Q: What does r2SCAN+rVV10 with HSE06 band edges give for Zr on Hf's site in 1T-HfSe2 (P-3m1) (in the growth that favours it most)?
A: The formation energy at the VBM for charge state 0 is 0.02 eV.

Task: estimate the r²SCAN result for hexagonal AuGeNd (P6_3mc) (remark: 4f levels left out).
Answer: calculated band gap with SOC 0.00 eV

Task: estimate the r2SCAN+rVV10 result for rhombohedral As2CaU (R-3m).
Answer: VB1–VB2 splitting in the spin channel of the VBM 0.00 eV

Task: estimate the HSE06 result for rhombohedral tin sesquioxide (R-3).
Answer: calculated smallest direct band-gap energy Eg,dir 3.49 eV and calculated band gap with SOC 3.26 eV

Q: What does r²SCAN give for monoclinic CrHLaO5 (P2_1/c) (at T = 300 K)?
A: The median heat-carrier MFP is 10 nm, the κ-weighted median phonon speed is 2.5 km s⁻¹ and the median phonon lifetime (heat-carrying modes) is 3.4 ps.

Q: What does PBEsol give for PaRu2In (Fm-3m) (+1.6% biaxial strain in the (001) plane)?
A: The energy relative to the unstrained structure is 5.157 meV/atom and the average in-plane stress (tensile positive) is 3.302 GPa.

Task: estimate the HSE06 result for Be4CdTe5 (I-4m2) (-0.8% uniaxial strain along [001]).
Answer: calculated band gap 2.44 eV

Task: estimate the HSE06 result for rhombohedral ordered Ga0.5In0.5S (R-3m).
Answer: softest optical mode frequency at q = 0 (negative if unstable) -73.05 cm⁻¹

Q: What does r²SCAN give for tetragonal CaP2Ru2 (I4/mmm)?
A: The Ca-projected ⟨ωph⟩ is 174 cm⁻¹, the Ru-projected ⟨ωph⟩ is 197 cm⁻¹ and the P-projected ⟨ωph⟩ is 321 cm⁻¹.

Q: What does r2SCAN+rVV10 give for monoclinic Bi5Ge4Hf (Pm)?
A: The average volume per atom is 27.8 Å³ per atom.

Q: What does r²SCAN give for monoclinic AsGa8N2P3Sb2 (C2)?
A: The average volume per atom is 19.5 Å³ per atom.

Q: What does HISS give for tetragonal Cu2V3 (I4/mmm) (at 9 GPa)?
A: The average volume per atom is 11.9 Å³ per atom.

Task: estimate the r²SCAN result for tetragonal Cu2MgPd5 (I4/mmm).
Answer: absorption cross section per unit volume of a small sphere in water from 400 to 700 nm 21 μm²/μm³ and absorption cross section per unit volume of a small sphere in water from 700 to 1350 nm 4.5 μm²/μm³

Q: What does r²SCAN give for CrMnAs (F-43m)?
A: The mean atoms-in-molecules (AIM) charge on Cr is 0.69 e, the mean atoms-in-molecules (AIM) charge on Mn is 0.32 e and the mean atoms-in-molecules (AIM) charge on As is -1.02 e.

Task: estimate the HSE06 result for a (100)-oriented surface of tetragonal NSb2Sr4 (I4/mmm) (7.5 Å thick).
Answer: calculated band gap 0.00 eV

Q: What does PBEsol give for monoclinic F5OV2 (C2) (-2.4% equibiaxial strain in (001))?
A: The DOS within ~0.2 eV of EF is 0.545 states/eV per atom, the DOS spin polarization near EF is 100 %, the energy relative to the unstrained structure is 1.717 meV/atom and the average in-plane stress (tensile positive) is -0.836 GPa.

Q: What does HISS give for tetragonal AuHfTi2 (P4/mmm)?
A: The softest optical mode frequency at q = 0 (negative if unstable) is 64.40 cm⁻¹.

Q: What does HSE06 give for the N-Zn pair (N_As–Zn_Ga) in zinc-blende gallium arsenide?
A: The total magnetisation (charge state -1) is 0 μB.

Task: estimate the r2SCAN+U result for CaV4O4(PO4)4 (P-1).
Answer: elastic modulus c11 202 GPa, elastic modulus c12 63.4 GPa, elastic modulus c13 72.0 GPa, elastic modulus c22 217 GPa, elastic modulus c23 75.9 GPa and elastic modulus c33 193 GPa

Q: What does r2SCAN+rVV10 give for monoclinic C6H4Cl3NO2S (P2_1/c)?
A: The E_above_hull is 414 meV/atom, the E_coh is 4.43 eV atom⁻¹ and the crystallographic density Dx is 1.90 g/cm^3.

Q: What does MS-B86bl give for Sc3GaAl4N8 (Cm) (-2% biaxial strain in the (010) plane) (remark: doubtful)?
A: The hole effective mass mh* harmonically averaged over directions is 3.136 m0.

Q: What does r²SCAN give for Au2AgSb (Pmc21)?
A: The Fermi-level density of states is 0.33 per eV per atom.

Task: estimate the rev-vdW-DF2 result for hcp zinc (P6_3/mmc).
Answer: single-crystal elastic constant C66 68.5 GPa
As measured, it has a C66 of 63.6 GPa (hexagonal, single crystal, 298 K).

Q: What does r²SCAN give for cubic FeHfRuSc (F-43m)?
A: The ε2 at 3 eV excluding the intraband (Drude) term is 20 and the ε2 at 5 eV excluding the intraband (Drude) term is 12.

Q: What does HSE06 + SOC give for the junction between InxGa1−xAs (x = 0.5625) and AlAs1−xSbx (x = 0.5625), pseudomorphic on InP(110)?
A: The CBM of AlAs0.4375Sb0.5625 relative to In0.5625Ga0.4375As is 0.833 eV, the VBM of In0.5625Ga0.4375As relative to AlAs0.4375Sb0.5625 is -0.042 eV, the calculated bandgap of In0.5625Ga0.4375As is 0.608 eV and the calculated bandgap of AlAs0.4375Sb0.5625 is 1.399 eV.

Task: estimate the r²SCAN result for Ca2GaSn2 (P4/mbm).
Answer: E_f -0.52 eV atom⁻¹

Q: What does DD-r2SCANH give for monoclinic Be5HO5 (Cm)?
A: The calculated band gap is 10.05 eV.

Q: What does r²SCAN give for TiTa3V8 (P3m1)?
A: The electric field gradient (EFG) Vzz at titanium nuclei is 0.69 ×10²¹ V/m², the asymmetry parameter of the electric field gradient at Ti is 0.00, the size of the Ti NMR quadrupolar coupling CQ is 4.11 MHz and the maximum titanium nuclear quadrupole resonance (NQR) frequency is 0.880 MHz.

Task: estimate the r²SCAN result for Y5IrAg4 (P4/mmm).
Answer: incompressibility 81 GPa

Q: What does r²SCAN give for mullite-type Bi2Ga4O9?
A: The calculated band gap is 3.41 eV.
In the lab, it shows a band gap of 2.75 eV (powder).

Task: estimate the r2SCAN+rVV10 result for melt-quenched amorphous SbTeSe (atomic ratio Sb:Te:Se = 18:31:51) (remark: a learned potential made the glass).
Answer: harmonic specific heat at 100 K 0.195 J/(g K), harmonic specific heat at 150 K 0.219 J/(g K), harmonic specific heat at 200 K 0.230 J/(g K), harmonic specific heat at 250 K 0.235 J/(g K), harmonic specific heat at 300 K 0.238 J/(g K) and harmonic specific heat at 400 K 0.241 J/(g K)

Q: What does r²SCAN give for RbUSbO6 (Imma)?
A: The electric field gradient (EFG) Vzz at antimony nuclei is -6.02 ×10²¹ V/m², the asymmetry parameter of the electric field gradient at Sb is 0.12, the size of the Sb NMR quadrupolar coupling CQ is 79.1 MHz and the maximum antimony nuclear quadrupole resonance (NQR) frequency is 23.7 MHz.